Reported measurements

compound, source, cell volume [Å³]
"K3HPtS2Cl2O6 (Cmc21, 60 atoms per cell, diffraction)", lab-measured, 1120